Reported measurements

Co3In2S2 (R-3m, hexagonal axes, 21 atoms per cell, single crystal, single-crystal XRD) | measured | volume of the conventional unit cell 335.3 Å³, or 15.97 Å³ per atom